Calculated properties

VB2 (vanadium diboride) (P6/mmm, hexagonal), lattice fixed to that of TaB2 | DFT (PBE) | lowest zone-center optical phonon frequency (negative if imaginary) 310.9 cm^-1
Ce3Co8P6 (Amm2, orthorhombic) | DFT (r2SCAN) | ΔE_f -0.86 eV/atom
Si:In ([In] = 10^17.25 cm⁻³) grown at 1160 °C | VASP (PBEsol with hybrid band edges) (remark: in holes, at the solubility limit) | base-10 logarithm of the doping limit per cm³ 17.26
SbTeI (C2/m) | r²SCAN+D4 | volume per atom 36.3 Å³ per atom [experiment: volume 34.63 Å³/atom (diffraction)]
Eu2AsI (R-3m, rhombohedral) | r²SCAN+U, with Eu²⁺ and U = 5 eV | energy position of the first unoccupied 4f state from r²SCAN+U 9.5 eV | position of the highest occupied 4f level (r2SCAN+U) -1.0 eV
CsTlPo4 (P4/mmm), wavelength: 633, thickness: 10 | DFT (PBE) | chroma √(a*² + b*²) 20 | solar-weighted absorptance of a planar surface 35 % | daylight transmittance at a film thickness of 10 nm 80 % | hyperbolic bandwidth 2.45 eV | polarization contrast in reflectance at 633 nm 65 points
CaRuB (P4/nmm, tetragonal) | DFT (r2SCAN) | volume per atom 21.4 Å³ per atom
cubic Laves phase ScAl2 | PET-OMAD-S (machine-learned potential) (remark: without LO-TO splitting) | maximum zone-center phonon frequency (no LO-TO splitting) 467 cm^-1
sphalerite-type cadmium selenide, -2.4% [001] uniaxial strain, lateral dimensions fixed | DFT (PBEsol) | theoretical E_g^dir 0.439 eV [experiment: unstrained CdSe (zincblende, F-43m): band gap 1.7 eV (300 K)]
NaPt2O4 (P-1, triclinic) | r²SCAN+rVV10 | theoretical bandgap energy 1.06 eV
B2 ScAl (Pm-3m, cubic) | DFT (r2SCAN) | volume per atom 19.1 Å³ per atom
LaCo6Ni6B6 (R-3m, rhombohedral) | DFT (PBEsol) | full-QHA α_V/3 at 300 K (PBEsol) 7.7 10⁻⁶/K | proportion of the positive thermal expansion contribution cancelled by negative-Grüneisen phonons at 300 K in PBEsol 1 %
LiGd2SbO6 (P21/c) | DFT (PBE) | volume per atom 12.5 Å³ per atom
CaRh6Be3B (P-6m2, hexagonal) | DFT (PBE) | volume per atom 12.8 Å³ per atom
NbO (P-62m) | DFT (PBE) | bulk modulus B_0 218 GPa
Ti3Ni3Si2B (P-62m, hexagonal) | DFT (r2SCAN) | ΔE_f -0.71 eV/atom
GdIBrCl (P-1, triclinic) | r²SCAN+rVV10 | site magnetic moment (max.) 6.95 μ_B | saturation magnetization 0.00 T | energy gain of the FM state over the most stable alternative spin configuration -2 meV per magnetic atom
SrPtAs (P6_3/mmc, hexagonal), uniaxial strain ε = -3.6% along [1-100] | PET-OMat-S (machine-learned potential) | lowest zone-center optical phonon frequency (negative if imaginary) 34.40 cm^-1
TlCrF3 (Pm-3m) | DFT (r2SCAN) | crystal density 7.08 g cm⁻³ | formation energy with respect to competing phases 88 meV per atom | cohesive energy 4.04 eV/atom | density of states at the Fermi level 0.22 per eV per atom
SmN (samarium nitride) (Fm-3m, cubic) | DFT (r2SCAN) (remark: 4f moments left out) | net magnetic moment μ 0.00 μB per atom [experiment: net moment 0.0175 μB/atom (roughly, with spin and orbital parts nearly cancelling)]
CsYHgSe3 (Cmcm), (110) surface, 8.1 Å film | rev-vdW-DF2 (remark: doubtful: it includes the strain energy of another functional's geometry) | γ_surf 0.45 J/m²
BaRh2O4 (P2_1/m, monoclinic) | DFT (r2SCAN) | crystal density 6.74 g cm⁻³ | cohesive energy 5.05 eV/atom
Cs2HgZnF6 (R-3m, rhombohedral) | hybrid DFT (HSE06) | theoretical bandgap energy 4.39 eV
M'-type lutetium tantalate | DFT (r2SCAN) | static relative permittivity 18.1 [experiment: static permittivity 16.2 (M'-type fergusonite, P2/a, ceramic, 300 K, infrared reflectivity fit)]
Mg3ZnSe2S2 (P4/mmm, tetragonal) | SCAN (remark: doubtful: it includes the strain energy of another functional's geometry) | formation energy referenced to the Pm-3m phases of Mg3ZnS4 and Mg3ZnSe4 13.51 meV per atom
BaBi2 (P2_1/m, monoclinic) | r²SCAN+rVV10 | volume per atom 37.4 Å³ per atom
Pb3ZnSnGe4O14 (C2, monoclinic) | a hybrid's calculation of manganese's light (HSE06 ΔSCF on r²SCAN+U's structure, scaled to measurement) | E_em(Mn²⁺) 1.85 eV
orthorhombic SiS2 (Ibam) | PBE+D3(BJ) | isotropic shear modulus μ (Hill approximation) 7.80 GPa | modulus of elasticity (Hill average) 20.33 GPa | Hill-averaged Poisson ratio 0.304
InTaO3 (R-3, rhombohedral) | r²SCAN+rVV10 | volume per atom 16.9 Å³ per atom
InAlN2 (R3m, rhombohedral) | DFT (PBEsol) | volume per atom 12.9 Å³ per atom
Ta2N3Cl (C2/m, monoclinic) | DFT (r2SCAN) | theoretical smallest direct gap 2.22 eV
FeCr2Se4 (C2/m) | DFT (r2SCAN) (remark: the magnetic order is undecided) | net magnetic moment μ 0.00 μB per atom